Computed values

CaScAu4Zn2 (space group R-3m) | r²SCAN | volume 19.0 Å³ per atom
tetragonal Ni9In2Sb (space group P4/mmm) | r²SCAN | volume 12.6 Å³ per atom
monoclinic CrS | r²SCAN | volume 16.7 Å³ per atom [lab value: CrS (P63/mmc): volume 14.81 Å³/atom (diffraction)]
ZrAuAl (space group Imma) | GGA-PBEsol | volume 17.6 Å³ per atom
tetragonal V4Fe4Ir5 (space group I4/m) | GGA-PBEsol | volume 12.5 Å³ per atom
hexagonal Na2PtIn (space group P63/mmc) | r²SCAN | volume 22.4 Å³ per atom
tetragonal TiFePt2 (space group I4/mmm) | GGA-PBEsol | volume 14.0 Å³ per atom
tetragonal Ti5Ge2Bi (space group I4/mcm) | r²SCAN | volume 17.3 Å³ per atom